DFT results

NbTi (Fd-3m) by DFT (PBEsol) → lowest zone-centre optic mode frequency (negative when imaginary) 107.5 cm-1, mean coefficient of linear thermal expansion at T = 300 K 9.659 ×10⁻⁶ K⁻¹, Grüneisen γ(300 K) 1.733, Cp at 300 K 51.22 J/(mol K), 298.15 K entropy 76.88 J/(mol K)
In2ZnTi2 (Cmmm) by r2SCAN meta-GGA → E above hull 90 meV per atom, cohesive energy (E_coh) 3.31 eV per atom, electronic density of states at the Fermi level N(EF) 0.54 per eV per atom, unrenormalised electronic heat capacity coefficient 6.35 mJ/(mol K²), density 6.88 g cm⁻³
RuIr2 (Immm) by PBEsol+DMFT → coefficient of the T-linear term in the electronic heat capacity 6.858 mJ/(mol K²)
GaPdCa4 (C2/c) by r2SCAN meta-GGA → E above hull 49 meV per atom, cohesive energy (E_coh) 2.98 eV per atom, electronic density of states at the Fermi level N(EF) 0.60 per eV per atom, unrenormalised electronic heat capacity coefficient 8.46 mJ/(mol K²), density 3.11 g cm⁻³
LaNi3PtB (P6/mmm) by r2SCAN meta-GGA → E above hull 37 meV per atom, cohesive energy (E_coh) 5.52 eV per atom, electronic density of states at the Fermi level N(EF) 0.39 per eV per atom, unrenormalised electronic heat capacity coefficient 5.52 mJ/(mol K²), density 10.43 g cm⁻³, SOC-corrected formation energy -0.556 eV per atom
Hf2PtAu (P21/m) by r2SCAN meta-GGA → E above hull 25 meV per atom, cohesive energy (E_coh) 6.33 eV per atom, electronic density of states at the Fermi level N(EF) 0.60 per eV per atom, unrenormalised electronic heat capacity coefficient 5.64 mJ/(mol K²), density 16.11 g cm⁻³, SOC-corrected formation energy -0.907 eV per atom
Lu2Si2O7 (C2/m) by r2SCAN meta-GGA → equilibrium volume at 300 K 12.62 Å^3/atom, theoretical density at a temperature of 300 K 6.20 g cm⁻³, B_static 157 GPa, incompressibility at 0 K 155 GPa, incompressibility at 300 K 154 GPa, isobaric heat capacity at 300 K 188 J/(mol K); vs measured: volume 12.51 Å³/atom (293 K, diffraction), density 6.23 g/cm³ (thortveitite type, monoclinic)
Sn4RuCo (I422) by r2SCAN meta-GGA → E above hull 86 meV per atom, cohesive energy (E_coh) 4.02 eV per atom, electronic density of states at the Fermi level N(EF) 0.30 per eV per atom, unrenormalised electronic heat capacity coefficient 4.32 mJ/(mol K²), density 9.19 g cm⁻³, SOC-corrected formation energy -0.002 eV per atom
CrTa3 (P4/mmm) by DFT (PBEsol) → lowest zone-centre optic mode frequency (negative when imaginary) 119.8 cm-1, mean coefficient of linear thermal expansion at T = 300 K 7.082 ×10⁻⁶ K⁻¹, Grüneisen γ(300 K) 1.803, Cp at 300 K 100.04 J/(mol K), 298.15 K entropy 146.56 J/(mol K)
Sn3Ba2O8 (C2/m) by a learned potential, harmonic, at constant volume, without any electrons' part, on a structure that the potential relaxed and DFT didn't → harmonic heat capacity at 298 K by a learned potential 255 J/(mol K)
EuS2C2N2 (C2/c) by r2SCAN meta-GGA → constant-volume heat capacity at 50 K 43.4 J/(mol K), constant-volume heat capacity at 100 K 80.5 J/(mol K), constant-volume heat capacity at 200 K 114.1 J/(mol K), constant-volume heat capacity at 298 K 130.9 J/(mol K), constant-volume heat capacity at 600 K 151.9 J/(mol K), constant-volume heat capacity at 1000 K 163.1 J/(mol K)
Sc3Co3Zn8 (Immm) by r2SCAN meta-GGA → E above hull 44 meV per atom, cohesive energy (E_coh) 2.97 eV per atom, electronic density of states at the Fermi level N(EF) 0.50 per eV per atom, unrenormalised electronic heat capacity coefficient 16.4 mJ/(mol K²), density 6.52 g cm⁻³
Pd5In3 with cobalt occupying 2 out of 20 palladium sites by r2SCAN meta-GGA (remark: it fails the test of stability) → (V_compound − V_elements)/V_elements -12.4 %, enthalpy of formation -0.494 eV/atom, energy above the convex hull of competing phases 0.054 eV/atom
Ir2InSi2 (I4/mmm) by r2SCAN meta-GGA → E above hull 40 meV per atom, cohesive energy (E_coh) 5.76 eV per atom, electronic density of states at the Fermi level N(EF) 0.29 per eV per atom, unrenormalised electronic heat capacity coefficient 3.45 mJ/(mol K²), density 11.54 g cm⁻³, SOC-corrected formation energy -0.540 eV per atom
AgPd4Ca5 (P4/mmm) by r2SCAN meta-GGA → E above hull 20 meV per atom, cohesive energy (E_coh) 3.56 eV per atom, electronic density of states at the Fermi level N(EF) 0.31 per eV per atom, unrenormalised electronic heat capacity coefficient 7.4 mJ/(mol K²), density 5.49 g cm⁻³
BaOCNI (Pnma) by r2SCAN meta-GGA → phonon entropy at 50 K 28.5 J/(mol K), phonon entropy at 100 K 69.0 J/(mol K), phonon entropy at 200 K 125.0 J/(mol K), phonon entropy at 298 K 162.5 J/(mol K), phonon entropy at 600 K 235.0 J/(mol K), phonon entropy at 1000 K 292.5 J/(mol K)
AuSr2P (P21/m) by r2SCAN+rVV10 → constant-volume heat capacity at 50 K 46.4 J/(mol K), constant-volume heat capacity at 100 K 77.6 J/(mol K), constant-volume heat capacity at 200 K 93.2 J/(mol K), constant-volume heat capacity at 298 K 96.8 J/(mol K), constant-volume heat capacity at 600 K 98.8 J/(mol K), constant-volume heat capacity at 1000 K 99.6 J/(mol K)
AlZn2AgSr (Imm2) by r2SCAN meta-GGA → E above hull 50 meV per atom, cohesive energy (E_coh) 2.48 eV per atom, electronic density of states at the Fermi level N(EF) 0.49 per eV per atom, unrenormalised electronic heat capacity coefficient 5.80 mJ/(mol K²), density 5.56 g cm⁻³
Tl5AsTe (P21/m) by r2SCAN+rVV10 → E above hull 38 meV per atom, cohesive energy (E_coh) 2.60 eV per atom, electronic density of states at the Fermi level N(EF) 0.17 per eV per atom, unrenormalised electronic heat capacity coefficient 2.73 mJ/(mol K²), density 9.07 g cm⁻³, SOC-corrected formation energy -0.074 eV per atom
VMnMgS4 (Imm2) by r2SCAN meta-GGA → E above hull 52 meV per atom, cohesive energy (E_coh) 4.26 eV per atom, electronic density of states at the Fermi level N(EF) 0.37 per eV per atom, unrenormalised electronic heat capacity coefficient 6.02 mJ/(mol K²), density 3.20 g cm⁻³
Al5Cu3Ru (I-4m2), -1.2% uniaxial strain along [100] by PBEsol+DMFT → coefficient of the T-linear term in the electronic heat capacity 12.078 mJ/(mol K²)
(100)-oriented Cu2Y2O5 surface (C2/m), 11.5 Å film by PBEsol+DMFT → coefficient of the T-linear term in the electronic heat capacity 14.832 mJ/(mol K²)
Ni13Dy3B2 (P6/mmm) by r2SCAN meta-GGA → constant-volume heat capacity at 50 K 99 J/(mol K), constant-volume heat capacity at 100 K 241 J/(mol K), constant-volume heat capacity at 200 K 360 J/(mol K), constant-volume heat capacity at 298 K 401 J/(mol K), constant-volume heat capacity at 600 K 436 J/(mol K), constant-volume heat capacity at 1000 K 445 J/(mol K)
Ti2OH (R-3m) by a learned potential, quasi-harmonic to first order, at constant pressure, without any electrons' part, on a structure that the potential relaxed and DFT didn't → Cp at 300 K (MLIP) 68.4 J/(mol K)